cadmium beryllium selenide CdBeSe2 (Pna21, no. 33) by r²SCAN+rVV10 -> bulk modulus 66 GPa
ordered Hf0.5Zr0.5Fe2 (F-43m, no. 216) by r2SCAN -> bulk modulus 144 GPa
Hf5O2N5 (C2/m) by r2SCAN -> bulk modulus 255 GPa
LiNd2S3 (Immm) by r2SCAN -> bulk modulus 65 GPa
CsCdCO3F (P-6m2) by PBEsol -> bulk modulus 60 GPa
scandium aluminum arsenide Sc5Al2As (I4/mcm, no. 140) by r2SCAN -> bulk modulus 74 GPa
Nb-Fe-Co compound Nb2Fe3Co (P63/mmc, no. 194) by r2SCAN -> bulk modulus 159 GPa
Ba-Ni-Sn compound BaNi2Sn (R-3m, no. 166) by r2SCAN -> bulk modulus 65 GPa
magnesium zinc nickel fluoride MgZnNiF6 (P-31c, no. 163) by r²SCAN+U -> bulk modulus 112 GPa
ordered Ba0.5Sr0.5InAlTe4 (P422, no. 89) by PBEsol -> bulk modulus 24 GPa
Sr2Ir4InGe3 (P-4m2) by r2SCAN -> bulk modulus 132 GPa
copper chromium vanadium selenide CuCr4VSe8 (F-43m, no. 216) by r2SCAN -> bulk modulus 79 GPa
Zr-W-Mo compound ZrWMo (I4mm, no. 107) by PBEsol -> bulk modulus 201 GPa
yttrium platinum boride YPt3B2 (P6/mmm, no. 191) by MACE-MPA-0 (machine-learned potential) -> bulk modulus 215 GPa
MnGe2 (I4/mmm) by r2SCAN (remark: doubtful) -> bulk modulus 45 GPa
CaSmAlO4 (I4mm) by r2SCAN -> bulk modulus 179 GPa
SiO2 (R-3, no. 148) by r2SCAN -> bulk modulus 12 GPa [experimental value: SiO2 (rutile type, P42/mnm): bulk modulus = 313 GPa (single crystal, single-crystal XRD compression)]
Hf2ZrGe2 (P4/mbm) by r2SCAN -> bulk modulus 137 GPa
Sc2NiSn (P21/m) by r2SCAN -> bulk modulus 86 GPa
CdSb2Se2S2 (Pnma, no. 62) by r²SCAN+D4 -> bulk modulus 30 GPa
dhcp Pd (P63/mmc) by LDA (remark: doubtful: the differences between the cells may be largely numerical noise or rounding) -> bulk modulus 226 GPa [experimental value: Pd (fcc, Fm-3m): bulk modulus = 180.8 GPa]
cobalt vanadium oxide Co2VO6 (P-31m, no. 162) by r2SCAN -> bulk modulus 276 GPa
scandium palladium antimonide ScPd5Sb (P4/mmm, no. 123) by r2SCAN -> bulk modulus 148 GPa
Pt3Ag5 (P4/mmm) by EAM (force field) -> bulk modulus 128 GPa
HfTi2Te6 (P-31m) by r²SCAN+rVV10 -> bulk modulus 30 GPa
La2AgIn (P4/mmm) by r2SCAN -> bulk modulus 52 GPa
calcium cobalt rhodium oxide Ca6Co3RhO12 (R-3, no. 148) by r²SCAN+U -> bulk modulus 133 GPa
strontium vanadium molybdenum oxide Sr4VMoO8 (C2/m, no. 12) by r²SCAN+U -> bulk modulus 134 GPa
europium copper germanide EuCu2Ge2 (I4/mmm, no. 139) by r2SCAN -> bulk modulus 89 GPa
scandium platinum germanide ScPt5Ge (P4/mmm, no. 123) by r2SCAN -> bulk modulus 210 GPa
cesium silver niobium selenide CsAg2NbSe4 (Ama2, no. 40) by r²SCAN+rVV10 -> bulk modulus 20 GPa
Zr6CN (P-31c, no. 163) by r2SCAN -> bulk modulus 132 GPa